Calculated properties

## Ba3Sc4O9 (space group R-3m), Zr on Sc's site, site 6c at 0 0 0.16
r²SCAN with HSE06 band edges results
number of singly occupied orbitals in the +1 charge state: 0.00
number of singly occupied orbitals in the 0 charge state: 1
number of singly occupied orbitals in the -1 charge state: 2

## AgKF₆ (space group No. 166), at 1.5 GPa
DFT (r2SCAN) results
remark: doubtful: two programs disagree under PBEsol
lowest q = 0 optical phonon frequency ν_opt (minus sign if imaginary): -61.62 1/cm

## VTi₃C₂As₂ (space group No. 156)
DFT (r2SCAN) results
modulus of rigidity: 86.8 GPa
E-modulus: 226 GPa
Poisson ratio: 0.30
density ρ: 5.95 g/cm^3
bulk modulus −V(∂P/∂V): 189 GPa
universal anisotropy index A^U: 2.0

## BiPr (space group No. 225)
r²SCAN+rVV10 results
remark: 4f levels left out
bandgap calculated with spin–orbit coupling (SOC): 0.00 eV

## Ba2SrI6 (space group P-62m), at 300 K
r²SCAN+rVV10 results
cubic anharmonic force as a percentage of the harmonic force at classical thermal displacements: 21
100 × τ_4ph⁻¹/τ_total⁻¹ for heat-carrying modes: 14
Wigner coherence term as a percentage of total κL: 27

## Rh₁₃Mn₃ (space group No. 38)
DFT (r2SCAN) results
enthalpy of formation: -0.16 eV per atom

## CsScHgBr6 (space group P312), at 1 GPa
DFT (r2SCAN) results
cell parameter a: 7.110 Å
cell length c: 7.582 Å
density ρ: 4.291 g/cm^3
mean NN distance: 2.763 Å
average Sc-site bond length (6 nearest neighbors): 2.653 Å

## Zr2Pd9Ga (space group P4/mmm)
DFT (r2SCAN) results
enthalpy of formation: -0.74 eV per atom

## Ni₂La₂Ca(100) slab (space group No. 65), 6.2 Å film
HISS results
calculated energy gap: 0.00 eV

## MnFr₃F₆ (space group No. 139)
hybrid DFT (HSE06) results
calculated energy gap: 3.43 eV

## Nb₂Ti₃C₄ (space group No. 12)
DFT (r2SCAN) results
enthalpy of formation: -0.86 eV per atom

## Al₂NiFe (space group No. 123)
DFT (r2SCAN) results
resistivity × MFP, worst axis: 25.7 ×10⁻¹⁶ Ω m²

## Be₃ZnKF₉ (space group No. 188), at 300 K
DFT (r2SCAN) results
lattice heat conductivity: 1.4 W/(m K)
isotopically pure lattice thermal conductivity: 1.4 W/(m K)
phonon thermal conductivity for a grain size of 100 nm: 1.2 W/(m K)
thermal diffusivity α (lattice only): 0.56 mm²/s
CV/V: 2.40 MJ/(m³ K)
Cv-weighted anharmonic phonon linewidth as % of frequency: 6.1

## Zn6InGa2 (space group P4/mmm)
DFT (r2SCAN) results
volume: 16.8 A^3/atom

## Sn₂ZnNiU₂ (space group No. 187), +3% biaxial strain in the (0001) plane
hybrid DFT (HSE06) results
calculated energy gap: 0.00 eV

## RbPrHgTe3 (space group Cmcm)
hybrid DFT (HSE06) results
remark: 4f levels left out
calculated energy gap: 1.62 eV

## ScInCl6 (space group C2)
r²SCAN+SOC results
spin-splitting energy ΔE (VB): 2 meV
spin splitting ΔCB: 0.00 meV

## TbCoSi3 (space group I4mm), holes
r²SCAN+SOC results
remark: The undoped crystal's own electrons and holes change the coefficient by 10 μV/K or more up to 10²¹ per cm³ at 300 K, up to 10²¹ at 600 K and up to 10²¹ at 900 K, and the second set's often at heavier doping and lower temperature too. Those values, of which some even have their sign reversed, hang on the overlap, and on giving electrons and holes the same relaxation time
peak relaxation-time-normalized power factor at 300 K: 0.14 ×10¹⁰ W/(m K² s)
peak relaxation-time-normalized power factor at 600 K: 0.12 ×10¹⁰ W/(m K² s)
peak relaxation-time-normalized power factor at 900 K: 0.019 ×10¹⁰ W/(m K² s)

## La₂GeO₇C (space group No. 2)
DFT (r2SCAN) results
averaged La self-IFC: 185 N/m
averaged Ge self-IFC: 586 N/m
averaged C self-IFC: 870 N/m
averaged O self-IFC: 285 N/m

## TiCl₂I (space group No. 63)
DFT (LDA) results
remark: doubtful: it includes the strain energy of another functional's geometry
enthalpy of formation: -1.87 eV per atom

## Mg2ZnGa8 (space group P4/mmm)
DFT (r2SCAN) results
elastic stiffness constant C11: 95.9 GPa
elastic stiffness constant C12: 34.2 GPa
elastic stiffness constant C13: 49.7 GPa
elastic stiffness constant C33: 77.5 GPa
elastic stiffness constant C44: 7.4 GPa
elastic stiffness constant C66: 15.0 GPa

## SrLa2Ta2N6 (space group I4/mmm)
HSE06+SOC results
S_undoped(600 K): -153 μV/K
S_undoped(900 K): -131 μV/K

## SnGa₂In (space group No. 59)
DFT (r2SCAN) results
mean In Bader volume: 24.6 Å^3
mean Ga Bader volume: 20.3 Å^3
mean Sn Bader volume: 26.5 Å^3

## VAlGa₂O₆ (space group No. 15), at 300 K
r²SCAN+U results
a-axis lattice thermal conductivity: 20 W/(m K)
lattice thermal conductivity along [010]: 22 W/(m K)
lattice thermal conductivity along [001]: 28 W/(m K)

## ScNa₄SbO₆ (space group No. 5)
DFT (r2SCAN) results
ratio of bulk modulus to shear modulus: 1.51
longitudinal sound velocity: 6.46 km s⁻¹
transverse elastic wave velocity vt: 3.83 km s⁻¹
average sound speed v_avg: 4.24 km s⁻¹
characteristic Debye temperature Θ: 554 K
κph,min: 1.5 W/(m K)

## Ni₁₂La₁₈O₄₁ (space group No. 8)
r²SCAN+U results
VB1–VB2 splitting in the spin channel of the VBM: 0.00 eV

## OsFe₂BiO₈ (space group No. 65)
hybrid DFT (HSE06) results
largest sphere-integrated Fe moment magnitude: 4.01 μB
largest sphere-integrated Os moment magnitude: 0.49 μB
largest sphere-integrated O moment magnitude: 0.12 μB

## zinc-blende ZnTe
PET-OMat, Reuss's bound at 300 K, on a structure that the potential relaxed and DFT didn't results
B0: 41 GPa
experiment: bulk modulus 51 GPa

## Zr₂ON₂ (space group No. 1), Zrᵢ
hybrid DFT (HSE06) results
remark: further charges may be stable
charge-state transition level (1+/0) referenced to the VBM: 2.59 eV
charge-state transition level (1+/0) under the CBM: 0.06 eV

## LaCN₂F (space group No. 63), Fᵢ
r²SCAN with HSE06 band edges results
zero-phonon line for electron capture in charge state 0: 3.67 eV
lattice relaxation energy for electron capture by the 0 charge state: 1.68 eV
peak emission energy Eem for electron capture at charge 0 (if radiative): 1.99 eV
PL band width W(300 K) for electron capture by the 0 state: 0.85 eV

## Ba6BiP3 (space group P21/m)
HSE06 with spin-orbit coupling where it matters, over all directions results
electron band mass: 0.47 m_e

## PtRb₂Se₂ (space group No. 71)
hybrid DFT (HSE06) results
calculated energy gap: 2.04 eV